orthorhombic Cd1 F5 Rb1 Tl2 (Immm) / r²SCAN / calculated least direct gap: 3.72 eV / calculated band gap with spin-orbit coupling: 3.57 eV
cubic Al3 Ga1 N4 (P-43m) / HSE06 / calculated least direct gap: 4.63 eV / calculated band gap with spin-orbit coupling: 4.62 eV [lab value: Al0.75Ga0.25N (alloy, wurtzite, P63mc): band gap = 5.25 eV (film, 300 K, deep-UV photoluminescence)]
orthorhombic Y2(CO3)2(C2O4)·2H2O (Cmcm) / HSE06 / calculated least direct gap: 5.41 eV / calculated band gap with spin-orbit coupling: 5.41 eV
cubic Cu1 In5 Se8 (F-43m) / HSE06 / calculated least direct gap: 0.47 eV / calculated band gap with spin-orbit coupling: 0.27 eV / calculated least direct gap with spin-orbit coupling: 0.38 eV [lab value: Cu1 In5 Se8 (P-42m): band gap = 1.32 eV (film); Cu1 In5 Se8 (phase not stated): band gap = 1.15 eV]
cubic As3 O6 Sb1 (P2_13) / HSE06 / calculated least direct gap: 4.76 eV / calculated band gap with spin-orbit coupling: 4.69 eV / density: 3.19 g/cm³ / energy above competing phases: 71 meV/atom
Cs3Mn2InCl9 (P-3m1) / HSE06 / calculated least direct gap: 0.81 eV
sulvanite Cu3VS4 / B3LYP / calculated least direct gap: 2.66 eV
rhombohedral B2 Cr1 O6 Pu1 (R-3) / r²SCAN+U / calculated least direct gap: 0.93 eV / calculated band gap with spin-orbit coupling: 0.50 eV
trigonal Ba1 F6 In1 Li1 (P-31c) / HSE06 / calculated least direct gap: 7.74 eV / calculated band gap with spin-orbit coupling: 7.73 eV
monoclinic Hf4 O10 Te1 (P2_1) / HSE06 / calculated least direct gap: 4.46 eV
orthorhombic Ge4 Se9 (Pca2_1) / HSE06 / calculated least direct gap: 2.28 eV / calculated band gap with spin-orbit coupling: 2.25 eV
tetragonal Mn1 O6 Ra2 Ta1 (I4/mmm) / HSE06 / calculated least direct gap: 2.94 eV / calculated band gap with spin-orbit coupling: 2.73 eV
AgTiO3 (P-1) / r²SCAN / calculated least direct gap: 0.31 eV
CaY2MoO6 (P1) / r²SCAN+U / calculated least direct gap: 1.81 eV
orthorhombic magnesium metasilicate (MgSiO3) (Pbca) / HSE06 / calculated least direct gap: 6.77 eV / calculated band gap with spin-orbit coupling: 6.77 eV [lab value: band gap = 8.8 eV (enstatite, 300 K, normal-incidence specular reflectance)]
tetragonal Al1 Cu1 Ga1 O4 (P4_122) / r²SCAN+U / calculated least direct gap: 2.15 eV